When cubic Laves phase TbAl2 is calculated with r2SCAN, the resistivity at 300 K is 44.7 μΩ cm.

We ran r2SCAN on rhombohedral Mg5Ga [R32, rhombohedral] and found that its resistivity at 300 K is 11.5 μΩ cm.

We ran r2SCAN on orthorhombic ZrGe2 [Cmcm, orthorhombic] and found that its resistivity at 300 K is 27.0 μΩ cm. As measured, ZrGe2 (Cmcm) has a resistivity of 41.5 μΩ cm.

We ran r2SCAN on tetragonal LaRu2Si2B [P4/mmm, tetragonal] and found that its resistivity at 300 K is 28.5 μΩ cm.

We ran r2SCAN on C49 HfGe2 and found that its resistivity at 300 K is 26.0 μΩ cm. When it is measured, the resistivity is 170 μΩ cm (polycrystal, 293 K, four-probe).

We ran r2SCAN on Mo [Im-3m] and found that its resistivity at 300 K is 5.5 μΩ cm. Experiment gives it a resistivity of 5 μΩ cm (bcc, 298 K).

When rhombohedral Th5C [R-3m, rhombohedral] is calculated with r2SCAN, the resistivity at 300 K is 39.1 μΩ cm.